Simulation summary

phonons alone in PBEsol, with the spins held in order, at 300 K run on cubic Co3AuN (Pm-3m, #221) finished: intrinsic (phonon-limited) resistivity ρ at room temperature = 19.63 uOhm cm, mean free path of conduction electrons at room temperature limited by lattice vibrations alone = 11.7 nm
phonons alone in PBEsol, with the spins held in order, at 300 K run on Heusler Co2FeGa finished: intrinsic (phonon-limited) resistivity ρ at room temperature = 6.09 uOhm cm, mean free path of conduction electrons at room temperature limited by lattice vibrations alone = 22.1 nm [experimental value: resistivity = 20 μΩ cm (polycrystal, 295 K, DC four-terminal)]
phonons alone in PBEsol, with the spins held in order, at 300 K run on C15 ScFe2 finished: intrinsic (phonon-limited) resistivity ρ at room temperature = 20.83 uOhm cm, mean free path of conduction electrons at room temperature limited by lattice vibrations alone = 7.2 nm